Task: estimate the DFT (PBE) result for Bi2O2Se (I4/mmm, #139).
Answer: V/N 19.1 A^3/atom
In experiments on it, the volume is 18.49 Å³/atom (diffraction).

Task: estimate the r2SCAN meta-GGA result for MgHfNi2 (P4/mmm).
Answer: unscreened Drude plasma frequency ħω_p 5.82 eV, lowest of the three principal unscreened plasma energies 5.72 eV, lowest plasmon energy 12.66 eV, plasmonic quality factor −ε1/ε2 at 633 nm 0.02, solar absorptance of an opaque sample 41 % and visible light transmittance of a 10 nm film 38 %

Q: What does r²SCAN+rVV10 give for C10H8O3 (P-1, #2)?
A: The energy above the ground-state hull is 238 meV per atom, the cohesive energy is 5.22 eV per atom and the ρ_calc is 1.56 g/cm^3.

Q: What does r2SCAN meta-GGA give for Ga7P2Bi2Sb3 (R3m) (at 8 GPa)?
A: The lattice parameter along the a axis is 4.086 Å, the lattice constant c is 70.48 Å, the ρ_calc is 6.516 g/cm^3, the average nearest-neighbor distance ⟨dNN⟩ is 2.457 Å, the minimum first-shell distance around Sb is 2.527 Å and the maximum first-shell bond length around antimony is 2.575 Å.

Task: estimate the r²SCAN with HSE06 band edges result for interstitial H in wurtzite ZnSe (P63mc) (in the growth that favours it most).
Answer: formation energy for EF in the middle of the band gap 2.12 eV

Q: What does r2SCAN meta-GGA give for Ni5InAl4 (P4/mmm)?
A: The dNN(Ni–Al) is 2.45 Å and the dNN(Ni–In) is 2.73 Å.

Task: estimate the r²SCAN+rVV10 result for Pnnm RuSb2(010) on P-4m2 InGaP2(100) [zincblende (110)], fit 3.
Answer: ideal work of separation 1.44 J/m², smallest cross-interface atomic separation 2.45 Å and interface dipole -0.342 eV

Q: What does r²SCAN shifted to the HSE06 gap with spin–orbit coupling give for PbInSeI (R3m, #160)?
A: The calculated optical absorption onset relative to Eg is 0.52 eV, the lowest photon energy with direct absorption coefficient α_dir ≥ 10 μm⁻¹ is 1.60 eV, the α at 589 nm (direct transitions only) is 27 per μm and the η_max of an ideal 0.5 μm thick solar cell (direct transitions only) is 9.6 %.

Task: estimate the HSE06 hybrid DFT result for NaSn2Cl5 (Pnnm, #58).
Answer: calculated VBM–CBM gap 3.74 eV

Task: estimate the HSE06 hybrid DFT result for the (110) surface plane of AgRh(SO4)2 (C2/m, #12) (top layer a half layer of O, then S, a half layer of O and 2 O, from the bulk band edges).
Answer: surface ionization potential 9.75 eV

Q: What does r2SCAN meta-GGA give for Mg2BN2Br (C2/c, #15) (at T = 300 K)?
A: The κL ∥ a (within one 100 nm grain) is 3.8 W/(m·K), the intragrain lattice thermal conductivity along b for a grain size of 100 nm is 3.5 W/(m·K) and the lattice thermal conductivity κL of an individual 100 nm crystallite along the c axis is 3.2 W/(m·K).

Q: What does r²SCAN+rVV10 give for RbMg4Sb2As (P4/mmm, #123)?
A: The me* (DOS) is 0.30 m₀, the Nc at 300 K is 4.2e+18 cm^-3, the splitting between the lowest and second-lowest conduction bands is 0.31 eV, the hole effective mass mp* is 0.60 m₀, the valence-band density-of-states effective mass is 1.6 m₀ and the effective valence band density of states (300 K) is 5e+19 cm^-3.

Q: What does r²SCAN+rVV10 give for CsBeNpTe3 (P21/m)?
A: The modulus of the Np atomic spin moment with SO coupling is 3.67 μB.

Task: estimate the r²SCAN+rVV10 with HSE06 band edges result for single-layer hafnium diselenide on a niobium carbide (100) electrode (remark: this method failed a lab check: a barrier's change between two contacts, against spectra).
Answer: n-type Schottky barrier 0.199 eV and p-type Schottky barrier 0.937 eV

Q: What does rVV10 give for a sheet of Ta2Se (P4/nmm) (2 layers)?
A: The cleavage energy is 0.63 J/m².

Task: estimate the MS2 result for HoMnO3 (P63cm).
Answer: bulk modulus K 174 GPa

Q: What does r²SCAN+rVV10+SOC give for CdPbAs2 (I-42d, #122)?
A: The V/N is 29.4 A^3/atom.

Q: What does r²SCAN+rVV10 give for K5OIBr2 (Immm, #71)?
A: The hole mass along the a-axis is 0.67 m₀.

Q: What does r2SCAN meta-GGA give for ErBiSe3 (P21/m)?
A: The dimensionless Fröhlich hole–LO-phonon coupling strength is 1.7 and the electron Fröhlich coupling constant is 1.8.

Task: estimate the r²SCAN+rVV10 result for cubic dititanium carbide (111)/orthorhombic AlGaN2 (010) [wurtzite (10-10)] (remark: this method failed a lab check: work of separation).
Answer: ideal work of separation 4.12 J/m²

Q: What does r²SCAN with spin–orbit coupling give for Rb3La2AcSe6 (C2/m)?
A: The spin splitting of the valence band is 0.00 meV, the α (VB spin splitting) is 0.00 eV Å, the conduction band spin-splitting energy is 0.00 meV and the coefficient α of the linear-in-k spin splitting in the conduction band is 0.00 eV Å.

Q: What does SevenNet-l3i5 (machine-learned potential) give for CoNi2Ge (P4/mmm, #123) (remark: without LO-TO splitting)?
A: The top zone-centre optical mode is 280 1/cm.

Q: What does r²SCAN+rVV10 give for P4/mmm Ba2Nb5O9(001) on I-4 Ni3P(110)?
A: The ideal work of separation is 1.56 J/m², the smallest cross-interface atomic separation is 2.03 Å and the interfacial contact potential is -1.61 eV.

Task: estimate the r²SCAN+rVV10 result for K2Sc3Te6 (C2/m).
Answer: V/N 33.8 A^3/atom